First-principles data

Q: What does r2SCAN+U give for monoclinic Mn(HSO4)2 [P2_1/c]?
A: The average frequency weighted by the Mn partial VDOS is 183 cm⁻¹, the average frequency weighted by the H partial VDOS is 1632 cm⁻¹, the average frequency weighted by the S partial VDOS is 682 cm⁻¹ and the average frequency weighted by the O partial VDOS is 504 cm⁻¹.

Q: What does evGW0@r2SCAN give for hexagonal ZnCN2 [P6_3/mmc]?
A: The calculated energy band gap is 3.91 eV.
When ZnCN2 (I-42d) is measured, the band gap is 4.32 eV (indirect gap).

Q: What does r2SCAN+rVV10 give for a-Hf0.73Ti0.27O2 (remark: a learned potential made the glass; this method failed its lab check; its conductivities tend to be low)?
A: The κAF(100 K) is 0.412 W/m·K, the κAF(150 K) is 0.586 W/m·K, the κAF(200 K) is 0.722 W/m·K, the κAF(250 K) is 0.822 W/m·K, the κAF(400 K) is 0.988 W/m·K and the κAF(500 K) is 1.04 W/m·K.

Task: estimate the r2SCAN meta-GGA result for orthorhombic TaAlSi [Fdd2].
Answer: Vzz(Ta) 3.71 ×10²¹ V/m², asymmetry parameter of the electric field gradient at Ta 0.87, abs(CQ) for Ta 284 MHz, highest Ta NQR frequency 56.0 MHz, Vzz(Al) -2.51 ×10²¹ V/m² and asymmetry parameter of the electric field gradient at Al 0.06

Task: estimate the r2SCAN meta-GGA result for cubic MgHfIrZn [F-43m].
Answer: unscreened Drude ħω_p 4.82 eV, position of the lowest plasmon resonance 14.06 eV, solar energy absorption of an opaque layer 47 %, VLT (10 nm film) 40 % and average interband ε₂ between 800 and 2500 nm 23

Q: What does r2SCAN+rVV10 give for rhombohedral LaZnSbS [R-3m]?
A: The vibrational Helmholtz free energy at 50 K is 25 meV per atom, the vibrational Helmholtz free energy at 100 K is 19 meV per atom, the vibrational Helmholtz free energy at 200 K is -5 meV per atom, the vibrational Helmholtz free energy at 298 K is -40 meV per atom, the vibrational Helmholtz free energy at 600 K is -192 meV per atom and the vibrational Helmholtz free energy at 1000 K is -453 meV per atom.

Task: estimate the r2SCAN meta-GGA result for cubic UCo2 [Fd-3m].
Answer: U-6d N(EF) per eV per U atom 0.22, U-5f N(EF) per eV per U atom 1.01 and Co-3d N(EF) per eV per Co atom 0.50

Task: estimate the r2SCAN meta-GGA result for Sc3HfZr4 [Pmm2].
Answer: per-atom electron population of the occupied Sc(3d) states 1.9, centroid of the occupied Sc 3d PDOS (EF = 0) -1.01 eV, per-atom electron population of the occupied Hf(5d) states 3.2, centroid of the occupied Hf 5d PDOS (EF = 0) -1.34 eV, per-atom electron population of the occupied Zr(4d) states 3.1 and centroid of the occupied Zr 4d PDOS (EF = 0) -1.21 eV

Task: estimate the r2SCAN meta-GGA result for trigonal K3TcO5 [P3_121].
Answer: energy above the convex hull 0.0 meV per atom, atomization energy per atom 4.37 eV/atom and density 3.18 g/cc

Task: estimate the r2SCAN meta-GGA result for rhombohedral AgCu(SO4)2 [R-3].
Answer: mh (∥ ab) 4.7 m₀ and mh* along c 3.6 m₀

Task: estimate the r2SCAN meta-GGA result for monoclinic Zn3(BO3)(PO4) [Cm] (temp. 300 K).
Answer: median mean free path of heat-carrying phonons 11 nm, median phonon group velocity (heat-carrying modes) 2.5 km s⁻¹ and median τ of heat-carrying phonons 4.1 ps

Q: What does SevenNet-l3i5 (machine-learned potential) give for Sc2Pt8P [P4/mmm]?
A: The lowest optical phonon frequency at Γ (imaginary shown as negative) is 51.26 cm⁻¹.

Q: What does HSE06 hybrid DFT give for Ca3Sc4O9 [R3]?
A: The calculated min. direct gap is 5.796 eV.

Task: estimate the r2SCAN+U result for MgVO3 [Cmcm] (at 600 K).
Answer: lattice component of thermal conductivity (κl) 5.5 W/m·K, kL (no isotope scattering) 5.5 W/m·K, lattice thermal conductivity at a grain size of 100 nm 4.2 W/m·K, lattice thermal diffusivity αL 2.0 mm²/s, heat capacity at constant volume (Cv) 2.70 MJ/(m³ K) and anharmonic phonon linewidth as a percentage of phonon frequency (weighted by heat capacity) 4.1

Q: What does r2SCAN meta-GGA give for amorphous Si70Y30 oxide (remark: a learned potential made the glass)?
A: The dielectric constant κ (static) is 7.622.

Q: What does r2SCAN meta-GGA give for a neutral Cu vacancy in NiCu [P63/mmc] (Cu-rich)?
A: The defect formation enthalpy ΔHf is 1.34 eV.